Na$_2$CuHgBr$_6$ (space group P1) / r²SCAN+rVV10 / magnetization M 0.00 μB/atom
Ti6IrCo (space group I4/mmm), (100) surface, 6.4 Å film / DFT-PBEsol / magnetization M 0.00 μB/atom
NpCo2 (space group R-3m) / DFT-r2SCAN (remark: doubtful: the cells may be in different spin or electronic states, so their differences needn't come from the stated change) / magnetization M 0.57 μB/atom
FeBi$_2$PbO$_6$ (space group R3), R3 order with 100% unlike pairs / DFT-PBEsol / magnetization M 0.40 μB/atom
Co5Ge3 (space group C2/c) / DFT-r2SCAN / magnetization M 0.00 μB/atom
Ba$_3$Nb$_6$Si$_4$O$_{26}$ (space group P31m) / r²SCANh / magnetization M 0.00 μB/atom
Nb$_5$Cr$_4$Ru (space group P4/mmm) / DFT-r2SCAN / magnetization M 0.22 μB/atom
Ba2CuSi2O7 (space group P-421m), at 6 GPa / DFT-PBEsol / magnetization M 0.08 μB/atom
ScHfAl$_2$ (space group Cmmm) / DFT-r2SCAN / magnetization M 0.00 μB/atom
MgZn$_6$V$_{12}$O$_{24}$ (space group P1) / r²SCAN+U / magnetization M 0.00 μB/atom
Sr2Nb5O9 (space group P4/mmm) / r²SCAN+rVV10 / magnetization M 0.00 μB/atom
MAX-phase V$_2$GeC / vdW-DF2 / magnetization M 0.00 μB/atom
Bi$_4$CdSe$_7$ (space group P-3m1) / r²SCAN+rVV10 / magnetization M 0.00 μB/atom
Ba$_2$SrSeO$_6$ (space group Fm-3m) / r²SCAN+rVV10 / magnetization M 0.00 μB/atom
Co$_7$AgCuSn$_3$ (space group Imm2) / DFT-HSE06 / magnetization M 1.10 μB/atom
FeOCl (space group P2/c) / rVV10 / magnetization M 0.00 μB/atom
Ca$_2$FeO$_4$ (space group Pbam) / r²SCAN+U / magnetization M 0.57 μB/atom
Fe$_4$Pd$_2$Pt$_3$ (space group C2/m) / DFT-r2SCAN / magnetization M 1.62 μB/atom
Heusler Co$_2$MnSi (space group Fm-3m) / vdW-DF-cx / magnetization M 1.25 μB/atom [experiment: saturation moment per atom 1.268 μB (L2_1 full Heusler, 4 K, neutron diffraction)]
ErSeI (space group Pmmn), +1% biaxial strain in the (001) plane / rVV10+SOC (remark: not the ground state) / magnetization M 0.90 μB/atom
CrPS3 (space group Pnma) / r²SCAN+rVV10 / magnetization M 0.00 μB/atom
Ag$_3$Cu$_3$P$_2$S$_8$ (space group P1) / r²SCAN+rVV10 / magnetization M 0.00 μB/atom
Pd$_6$PtZn$_2$ (space group P4$_2$/mnm) / DFT-r2SCAN (remark: the magnetic order is undecided) / magnetization M 0.07 μB/atom
weberite Na$_2$NiFeF$_7$ / r²SCAN+U / magnetization M 0.27 μB/atom [experiment: saturation moment per atom 0.136 μB (weberite, 4.2 K)]